Simulation summary

formula & symmetry & system & method & remark & result & experimental value \\
\hline
Ag2Te3Mo3O16 & C2 & neutral Te interstitial, 24-atom cell & mTASK & doubtful: a missing or small moment may come from starting with too little spin, or none & calculated largest energy gap near the Fermi level 1.536 eV; calculated HOMO-LUMO gap 0.560 eV & undoped Ag2Te3Mo3O16 (C2): band gap = 2.85 eV \\
Ga2 In2 S1 Se3 & No. 156 & Mn-on-In substitution (next to 1 In and 3 S), on 1 of 8 sublattice sites & HSE & - & calculated largest energy gap near the Fermi level 1.089 eV; calculated HOMO-LUMO gap 0.035 eV; net magnetic moment of the simulation cell (spin only) 4 Bohr magnetons; maximum local spin moment 4.281 Bohr magnetons & - \\
Ag1 Nb3 O8 & No. 8 & S-on-O substitution (site 7 of 8), 6.25% S doping & HSE & - & calculated largest energy gap near the Fermi level 3.167 eV; calculated HOMO-LUMO gap 3.167 eV & - \\
KMg4Sb3 & P4/mmm & Cu substituting for Mg, 1 in 16 & HSE & - & calculated largest energy gap near the Fermi level 0.672 eV; maximum local spin moment 0.234 Bohr magnetons & - \\
Br4 Na1 Tl3 & No. 65 & - & TASK & - & calculated largest energy gap near the Fermi level 3.900 eV; calculated HOMO-LUMO gap 3.900 eV & - \\
AgAlO2 & P63/mmc & S substituting for O, 1 in 16 & SCAN0 & - & calculated largest energy gap near the Fermi level 3.690 eV; calculated HOMO-LUMO gap 3.690 eV & undoped AgAlO2 (orthorhombic β, Pna21): band gap = 2.95 eV \\
Mg2ZrO4 & I41/amd & Na substituting for Mg, 1 in 8 & DD-r2SCANH & - & calculated largest energy gap near the Fermi level 5.649 eV; calculated HOMO-LUMO gap 0.000 eV; net magnetic moment of the simulation cell (spin only) 1 Bohr magnetons; maximum local spin moment 0.265 Bohr magnetons & - \\
Al2 N1 P1 & No. 31 & neutral H interstitial, 32 atoms per supercell & HSE & doubtful & calculated largest energy gap near the Fermi level 0.690 eV; net magnetic moment of the simulation cell (spin only) 0.500 Bohr magnetons; maximum local spin moment 0.110 Bohr magnetons & - \\